Crystal, Symmetry, System, Theory, Remark, Result, measured
La₄As₂PTe, P2/m, -, r2SCAN+rVV10, -, mean Bader charge (La) 1.64 e; mean Bader charge (As) -1.73 e; mean Bader charge (P) -1.79 e; mean Bader charge (Te) -1.32 e, -
Ca2Pt2AlSn3, Cm, -, r²SCAN, -, states at the Fermi level 0.28 per eV per atom, -
C₁₂H₁₁Br₂NO₂, P-1, -, r2SCAN+rVV10 shifted to the HSE06 gap, -, onset of direct absorption at 10 per μm 3.16 eV; direct absorption at 589 nm 0.00 per μm; efficiency of an ideal solar cell 0.5 μm thick by direct absorption 4.3 %, -
ordered MgPb₂S₁.₅Se₁.₅, Cm, -, r²SCAN, -, formation energy -0.92 eV per atom, -
NaMoO(PO₄), C2/c, -, r2SCAN+U, -, "electrons per atom (filled shells, Mo 4d) 3.8; band centre from the valence band top (filled shells, Mo 4d) -4.45 eV; electrons per atom (filled shells, P 3p) 1.0; band centre from the valence band top (filled shells, P 3p) -7.38 eV; electrons per atom (filled shells, O 2p) 5.0; band centre from the valence band top (filled shells, O 2p) -4.95 eV", -
RhPt₁₂Sb₃, P4/mmm, -, r²SCAN, -, plasma frequency 2.52 eV; rms Fermi velocity 2.46 ×10⁵ m/s; resistivity times mean free path 23.4 ×10⁻¹⁶ Ω m²; lowest plasma frequency 1.33 eV; highest plasma frequency 2.94 eV; resistivity times mean free path along best axis 18.0 ×10⁻¹⁶ Ω m², -
Sc₄Rh₂In₅, P2/m, -, r²SCAN, "metallic, and in good metals electrons carry most of the heat", bulk over shear modulus 2.00; longitudinal sound speed 4.39 km/s; transverse sound speed 2.41 km/s; mean sound speed 2.68 km/s; Debye temperature 289 K; minimum lattice thermal conductivity 0.67 W/(m K), -
MgRuSn₄, I4/mcm, negative charge carriers (e⁻), r2SCAN + spin-orbit coupling, "The undoped crystal's own electrons and holes change the coefficient by 10 μV/K or more up to 10²¹ per cm³ at 300 K, up to 10²¹ at 600 K and up to 10²¹ at 900 K, and the second set's often at heavier doping and lower temperature too. Those values hang on the overlap, and on giving electrons and holes the same relaxation time. HSE06 gives these bands no gap", Seebeck coefficient at 600 K (doping 1e+18 per cm³) -2 μV/K; Seebeck coefficient at 600 K (doping 1e+19 per cm³) -2 μV/K; Seebeck coefficient at 600 K (doping 1e+20 per cm³) -5 μV/K; Seebeck coefficient at 600 K (doping 1e+21 per cm³) -25 μV/K, -
ordered ScSe₀.₅S₀.₅, R-3m, -, PET-OMat-S (machine-learned potential), -, lowest optical phonon at the zone centre (negative if imaginary) 156.2 cm⁻¹, -
Sc3Zn3O, Fd-3m, -, r²SCAN, -, formation energy -1.24 eV per atom, -
Ca(N3)2, Fddd, electrons, r2SCAN + spin-orbit coupling, -, "highest power factor over relaxation time (with a coefficient of at least 100 microvolt per K, 300 K) 4.7 ×10¹⁰ W/(m K² s); highest power factor over relaxation time (with a coefficient of at least 100 microvolt per K, 600 K) 16 ×10¹⁰ W/(m K² s)", -
Ba₂MoO₅, Pna2₁, -, HSE, -, computed least direct gap 4.20 eV; computed band gap with spin-orbit coupling 4.16 eV, -
LaFeIrSi₂(100), I-4m2, film thickness 12.2 Å, r²SCAN, doubtful, magnetic moment 0.22 μB per atom, -
La₂Zn₂Si, C2/m, -, r²SCAN, -, mean Bader basin volume (La) 25.5 Å³; mean Bader basin volume (Zn) 23.0 Å³; mean Bader basin volume (Si) 25.6 Å³, -
rhombohedral lanthanum nickel manganite, R-3, -, HSE, -, computed band gap 2.71 eV, "La2NiMnO6 (P21/c): optical gap = 1.42 eV (assuming direct allowed transitions, at an unstated temperature, from a Tauc plot of absorption, on a polycrystal)"
Mg₂Pd₅Al, Pbam, -, r²SCAN, -, field gradient Vzz (Mg) 0.24 ×10²¹ V/m²; field gradient's asymmetry (Mg) 0.38; quadrupole coupling size (Mg) 1.16 MHz; highest NQR line (Mg) 0.337 MHz; field gradient Vzz (Al) 1.41 ×10²¹ V/m²; field gradient's asymmetry (Al) 0.19, -